DFT results

1. ordered Ga0.5Al0.5Cl2 (I4_1/a, #88), compare: mixture: RPBE V0 (RPBE) 42.37 Å³/atom, RPBE enthalpy of formation ΔHf at 0 K -1.324 eV per atom
2. InZrS2 (R3m, #160), compare: mixture: RPBE V0 (RPBE) 25.24 Å³/atom, RPBE enthalpy of formation ΔHf at 0 K -1.089 eV per atom
3. ThNi2Si2 (I4/mmm, #139), compare: structure: RPBE V0 (RPBE) 16.27 Å³/atom, RPBE enthalpy of formation ΔHf at 0 K -0.836 eV per atom; vs measured: volume 15.87 Å³/atom (diffraction)
4. Li5NdB16O28 (P1, #1), compare: mixture: RPBE (remark: 4f levels left out) V0 (RPBE) 10.65 Å³/atom, RPBE enthalpy of formation ΔHf at 0 K -2.329 eV per atom
5. CaSi(OH)6 (R3, #146), compare: mixture: RPBE V0 (RPBE) 9.47 Å³/atom, RPBE enthalpy of formation ΔHf at 0 K -1.514 eV per atom
6. YPdAs (P-62m, #189), compare: mixture: RPBE V0 (RPBE) 20.05 Å³/atom, RPBE enthalpy of formation ΔHf at 0 K -1.140 eV per atom